DFT results

Compound, Space group, System, Functional, Remark, Calculated band gap [eV], experimental value
Ti₃SiC₂, "P6₃/mmc, No. 194", -, hybrid DFT (HSE06), -, 0.0, "band gap = 0 eV (a metal, no gap)"
Cs2RbFeCl6, Fm-3m, -, hybrid DFT (HSE06), -, 3.4, -
Al₃Rh₄Hf, "R3̄m, No. 166", -, DFT (r2SCAN), -, 0.0, -
OsRb₂Br₄F₂, "C2/m, No. 12", -, hybrid DFT (HSE06), -, 2.2, -
Al₃NiGe₃, "Cmmm, No. 65", -, DFT (r2SCAN), -, 0.0, -
V3BrCl7, Cm, -, hybrid DFT (HSE06), -, 1.1, -
BiCa₄Se₂Cl, "I4/mmm, No. 139", -, PBEsol+D3, -, 1.2, -
GaAuZr (110) surface, "F4̄3m, No. 216", 8.8 Å thick film, HISS+SOC, doubtful: so small a gap may close between the k-points, 0.1, -
DyGa2, P6/mmm, -, DFT (r2SCAN), 4f levels left out, 0.0, -
Al₂GaSbAs₂, "Imm2, No. 44", -, SCAN, -, 1.3, -
Ba₂OBr₂, "Ibam, No. 72", -, r2SCAN+rVV10, -, 3.5, -
BiKO₂, "C2/c, No. 15", +3% equibiaxial strain in (010), mTASK, -, 3.1, -
LuLaCl₂Br₄, "C2, No. 5", -, HSE06+D3, -, 5.4, -
CdTl₄I₆, "P4/mnc, No. 128", -, r2SCAN0, -, 3.7, optical gap = 2.8 eV (at an unstated temperature)
AgPtMg₂Ba, "Fmm2, No. 42", -, hybrid DFT (HSE06), -, 0.0, -
Ag₄Te₂Se, "C2/m, No. 12", -, hybrid DFT (HSE06), -, 0.0, -
AlAg, "P6̄m2, No. 187", -, DFT (r2SCAN), -, 0.0, -
BiY₅Se₄, "C2/m, No. 12", -, hybrid DFT (HSE06), -, 0.0, -
Rb₂ZrP₂O₈, "P3̄, No. 147", -, DFT (r2SCAN), -, 5.2, -
RbAuS2, Cmcm, "(100) surface, 5.7 Å film", hybrid DFT (HSE06), -, 2.1, -
Ru₂LaGe₂, "I4/mmm, No. 139", -, DFT (r2SCAN), -, 0.0, -
NbTeI₃, "P2/c, No. 13", -, hybrid DFT (HSE06), -, 1.2, -
C₇H₉NO₆S, "P1̄, No. 2", -, r2SCAN+rVV10, -, 3.5, -
CuBiSrS₂Te, "Cmcm, No. 63", -, MN15, -, 2.7, -